DFT results

When monoclinic C14H12Cl2Te2 (space group C2/c, monoclinic) is calculated with HSE06, the computed E_gap is 2.91 eV.
We ran DD-r2SCANH with spin-orbit coupling on orthorhombic SrCdO2 (space group Pnma, orthorhombic) and found that its computed E_gap is 2.81 eV.
We ran AM05 on hexagonal TaV2C3 (space group P-6m2, hexagonal) and found that its computed E_gap is 0.00 eV.
We ran HSE06 on triclinic C16H16N2O3S (space group P-1, triclinic) and found that its computed E_gap is 3.32 eV.
We ran HSE06 on tetragonal KNbO3 (space group P4mm, tetragonal) ((110) biaxial strain, ε = +1%) and found that its computed E_gap is 2.94 eV.
When beta2-Na2ThF6 is calculated with HSE06, the computed E_gap is 9.07 eV.
When the tetragonal Al2SbBi (110) surface (space group I-42d, tetragonal) (thickness t = 4.4 Å) is calculated with r2SCAN, the computed E_gap is 1.54 eV.
When tetragonal La6MgGa (space group I4/mmm, tetragonal) is calculated with r2SCAN, the computed E_gap is 0.00 eV.
We ran r2SCAN on monoclinic ScAu8Al2 (space group C2/m, monoclinic) and found that its computed E_gap is 0.00 eV.
When orthorhombic ordered RbCuS0.5Te0.5 (space group Amm2, orthorhombic) (uniaxial ε_[010] = +3%, ε⊥ = 0) is calculated with HSE06, the computed E_gap is 2.54 eV.
We ran r2SCAN+rVV10 on monoclinic C8H12NO5PS2 (space group P21/m, monoclinic) and found that its computed E_gap is 4.38 eV.
When CuCd3AlTe5 (space group C2221) is calculated with an optimally tuned hybrid with spin-orbit coupling, the computed E_gap is 1.95 eV.
We ran HSE06 on hexagonal Ga2Sb (space group P63/mmc, hexagonal) (-1.2% [0001] uniaxial strain) and found that its computed E_gap is 0.00 eV.
We ran r2SCAN+rVV10 on monoclinic C12H9BrClN3O3 (space group Cc, monoclinic) and found that its computed E_gap is 2.54 eV.
We ran r2SCAN+rVV10 on orthorhombic VMnIrNi (space group Pmmm, orthorhombic) (-2% [100] uniaxial strain) (remark: doubtful) and found that its computed E_gap is 0.00 eV.
We ran HSE06 on the tetragonal Mg2TaPt3 (101) surface (space group P4/mmm, tetragonal) (thickness t = 11.1 Å) and found that its computed E_gap is 0.00 eV.
When monoclinic ordered Mg0.5Zn0.5S0.5Se0.25Te0.25 (space group Pm, monoclinic) is calculated with PBEsol, the computed E_gap is 1.61 eV.
When Tl2BaSn2Te4 (space group C2/m) is calculated with optB88-vdW, the computed E_gap is 0.43 eV.
We ran HSE06 on a random solid solution of Ag0.75Cu0.25GaS2 (space group I-42d, tetragonal) and found that its computed E_gap is 2.11 eV.
We ran HSE06 on tetragonal CsRb2RhO4 (space group I-4m2, tetragonal) (-2% [001] uniaxial strain) and found that its computed E_gap is 1.30 eV.
When monoclinic Sr2PdO3 (space group C2/c, monoclinic) is calculated with HSE06, the computed E_gap is 2.26 eV.
We ran HSE06 on monoclinic ordered Rb2Sn0.5Si0.5S3 (space group Cm, monoclinic) and found that its computed E_gap is 3.46 eV.
When C4H5BrClN3 (space group P-1) (+4.5% biaxial strain in the (001) plane, other dimensions held) is calculated with HISS, the computed E_gap is 4.14 eV.
When stishovite (SiO2) (space group P42/mnm) is calculated with WC, the computed E_gap is 5.33 eV. In the lab, it shows an optical gap of 8.75 eV (single crystal, 290 K, optical absorption threshold).